Simulation summary

Task: estimate the DFT-PBEsol result for Ga2BP3 (space group P3m1, no. 156).
Answer: softest optical mode frequency at q = 0 (negative if unstable) 73.22 cm^-1, directionally averaged linear coefficient of thermal expansion (CTE) at room temperature 4.886 10⁻⁶/K, in-plane (⊥ c) coefficient of linear thermal expansion at room temperature 5.741 10⁻⁶/K, linear thermal expansion coefficient parallel to the c axis at room temperature 3.175 10⁻⁶/K, average Grüneisen parameter at room temperature 0.742 and molar heat capacity at constant pressure and 300 K 122.16 J/(mol K)

Task: estimate the PET-OMAD-S (machine-learned potential) result for half-Heusler LiMgP.
Answer: softest optical mode frequency at q = 0 (negative if unstable) 304.7 cm^-1, directionally averaged linear coefficient of thermal expansion (CTE) at room temperature 15.59 10⁻⁶/K, average Grüneisen parameter at room temperature 1.232, molar heat capacity at constant pressure and 300 K 65.76 J/(mol K) and S_298.15 65.70 J/(mol K)

Q: What does DFT-PBEsol give for TiCuAl (space group I4mm, no. 107)?
A: The softest optical mode frequency at q = 0 (negative if unstable) is 186.1 cm^-1, the directionally averaged linear coefficient of thermal expansion (CTE) at room temperature is 11.43 10⁻⁶/K, the in-plane (⊥ c) coefficient of linear thermal expansion at room temperature is 12.95 10⁻⁶/K, the linear thermal expansion coefficient parallel to the c axis at room temperature is 8.387 10⁻⁶/K, the average Grüneisen parameter at room temperature is 1.669 and the molar heat capacity at constant pressure and 300 K is 70.59 J/(mol K).

Q: What does PET-OMAD-S (machine-learned potential) give for Heusler LuPd2Sn?
A: The softest optical mode frequency at q = 0 (negative if unstable) is 74.92 cm^-1, the directionally averaged linear coefficient of thermal expansion (CTE) at room temperature is 18.68 10⁻⁶/K, the average Grüneisen parameter at room temperature is 3.015, the molar heat capacity at constant pressure and 300 K is 102.80 J/(mol K) and the S_298.15 is 186.48 J/(mol K).

Task: estimate the PET-OMAD-S (machine-learned potential) result for chalcopyrite copper gallium diselenide (CuGaSe2) (space group I-42d, no. 122).
Answer: softest optical mode frequency at q = 0 (negative if unstable) 60.09 cm^-1, directionally averaged linear coefficient of thermal expansion (CTE) at room temperature 8.129 10⁻⁶/K, average Grüneisen parameter at room temperature 0.892, molar heat capacity at constant pressure and 300 K 95.24 J/(mol K) and S_298.15 147.56 J/(mol K)
Measurements on it find a linear thermal expansion coefficient of 5.2 10⁻⁶/K (along c, 295 K).

Task: estimate the PET-OMAD-S (machine-learned potential) result for cubic barium fluoride (BaF2) (space group Fm-3m, no. 225) (pressurized to 8 GPa).
Answer: softest optical mode frequency at q = 0 (negative if unstable) 227.6 cm^-1, directionally averaged linear coefficient of thermal expansion (CTE) at room temperature 9.035 10⁻⁶/K, average Grüneisen parameter at room temperature 1.232, molar heat capacity at constant pressure and 300 K 68.64 J/(mol K) and S_298.15 87.12 J/(mol K)
Experiment gives BaF2 (Fm-3m) at ambient pressure a Grüneisen parameter of 1.8 (298 K), a heat capacity of 71.2 J/(mol K) (298 K) and a standard entropy of 96.4 J/(mol K) (298 K).

Q: What does DFT-PBEsol give for chalcopyrite lithium gallium telluride (LiGaTe2)?
A: The softest optical mode frequency at q = 0 (negative if unstable) is 41.81 cm^-1, the directionally averaged linear coefficient of thermal expansion (CTE) at room temperature is 9.264 10⁻⁶/K, the average Grüneisen parameter at room temperature is 0.620, the molar heat capacity at constant pressure and 300 K is 93.48 J/(mol K) and the S_298.15 is 154.04 J/(mol K).
Experimentally, it has a linear thermal expansion coefficient of 9.8 10⁻⁶/K (chalcopyrite, 303 to 563 K, variable-temperature powder XRD).

Task: estimate the DFT-PBEsol result for anhydrite (CaSO4) (space group Cmcm).
Answer: softest optical mode frequency at q = 0 (negative if unstable) 57.61 cm^-1, directionally averaged linear coefficient of thermal expansion (CTE) at room temperature 12.80 10⁻⁶/K, average Grüneisen parameter at room temperature 1.152, molar heat capacity at constant pressure and 300 K 101.70 J/(mol K) and S_298.15 109.14 J/(mol K)
In experiments on CaSO4 (Cmcm), the linear thermal expansion coefficient is 12.3 10⁻⁶/K (295 K, high-temperature X-ray powder diffraction), the heat capacity is 99.7 J/(mol K) (298.15 K) and the standard entropy is 106.5 J/(mol K) (298.15 K, evaluated compilation).

Q: What does DFT-PBEsol give for ordered Cd0.5Zn0.5O (space group P-4m2, no. 115)?
A: The softest optical mode frequency at q = 0 (negative if unstable) is 93.64 cm^-1, the average Grüneisen parameter at room temperature is 0.336, the molar heat capacity at constant pressure and 300 K is 41.60 J/(mol K) and the S_298.15 is 52.52 J/(mol K).

Task: estimate the DFT-PBEsol result for 2H-copper gallium oxide (CuGaO2) (space group P63/mmc, no. 194).
Answer: softest optical mode frequency at q = 0 (negative if unstable) 54.30 cm^-1, directionally averaged linear coefficient of thermal expansion (CTE) at room temperature 6.747 10⁻⁶/K, in-plane (⊥ c) coefficient of linear thermal expansion at room temperature 9.217 10⁻⁶/K, linear thermal expansion coefficient parallel to the c axis at room temperature 1.805 10⁻⁶/K, average Grüneisen parameter at room temperature 1.082 and molar heat capacity at constant pressure and 300 K 78.20 J/(mol K)

Q: What does PET-OMAD-S (machine-learned potential) give for chalcopyrite cadmium germanium arsenide (CdGeAs2) (space group I-42d, no. 122)?
A: The softest optical mode frequency at q = 0 (negative if unstable) is 39.37 cm^-1, the directionally averaged linear coefficient of thermal expansion (CTE) at room temperature is 4.696 10⁻⁶/K, the average Grüneisen parameter at room temperature is 0.526, the molar heat capacity at constant pressure and 300 K is 94.56 J/(mol K) and the S_298.15 is 151.56 J/(mol K).
As measured, it has a heat capacity of 96 J/(mol K) and a standard entropy of 164.1 J/(mol K).

Task: estimate the DFT-PBEsol result for C40 niobium disilicide (NbSi2).
Answer: softest optical mode frequency at q = 0 (negative if unstable) 141.9 cm^-1, directionally averaged linear coefficient of thermal expansion (CTE) at room temperature 6.902 10⁻⁶/K, average Grüneisen parameter at room temperature 1.539, molar heat capacity at constant pressure and 300 K 65.85 J/(mol K) and S_298.15 63.75 J/(mol K)
When NbSi2 (P6422) is measured, the linear thermal expansion coefficient is 8.4 10⁻⁶/K (298 K), the heat capacity is 64.6 J/(mol K) (298.15 K) and the standard entropy is 69.873 J/(mol K) (298 K).

Task: estimate the DFT-PBEsol result for HfNiGe (space group F-43m, no. 216).
Answer: softest optical mode frequency at q = 0 (negative if unstable) 200.1 cm^-1, directionally averaged linear coefficient of thermal expansion (CTE) at room temperature 7.629 10⁻⁶/K, average Grüneisen parameter at room temperature 1.521, molar heat capacity at constant pressure and 300 K 70.44 J/(mol K), S_298.15 91.23 J/(mol K) and birefringence n_∥ − n_⊥ relative to the optic axis 0.000

Task: estimate the DFT-PBEsol result for defect chalcopyrite CdGa2Se4 (space group I-4).
Answer: softest optical mode frequency at q = 0 (negative if unstable) 63.58 cm^-1, directionally averaged linear coefficient of thermal expansion (CTE) at room temperature 8.843 10⁻⁶/K, average Grüneisen parameter at room temperature 0.624, molar heat capacity at constant pressure and 300 K 166.67 J/(mol K) and S_298.15 266.70 J/(mol K)
Measurements on it find a linear thermal expansion coefficient of 4.9 10⁻⁶/K (along c, 300 to 873 K).

Task: estimate the PET-OMAD-S (machine-learned potential) result for half-Heusler magnesium silver antimonide (MgAgSb) (pressurized to 1.5 GPa).
Answer: softest optical mode frequency at q = 0 (negative if unstable) 139.2 cm^-1, directionally averaged linear coefficient of thermal expansion (CTE) at room temperature 15.74 10⁻⁶/K, average Grüneisen parameter at room temperature 1.817, molar heat capacity at constant pressure and 300 K 73.68 J/(mol K) and S_298.15 118.92 J/(mol K)
In the lab, MgAgSb (F-43m) at ambient pressure shows a linear thermal expansion coefficient of 21 10⁻⁶/K (300 to 693 K, high-temperature powder X-ray diffraction).

Task: estimate the PET-OMAD-S (machine-learned potential) result for Zn4SeTe3 (space group P-4m2).
Answer: softest optical mode frequency at q = 0 (negative if unstable) 46.71 cm^-1, directionally averaged linear coefficient of thermal expansion (CTE) at room temperature 10.56 10⁻⁶/K, average Grüneisen parameter at room temperature 1.083, molar heat capacity at constant pressure and 300 K 193.68 J/(mol K) and S_298.15 319.84 J/(mol K)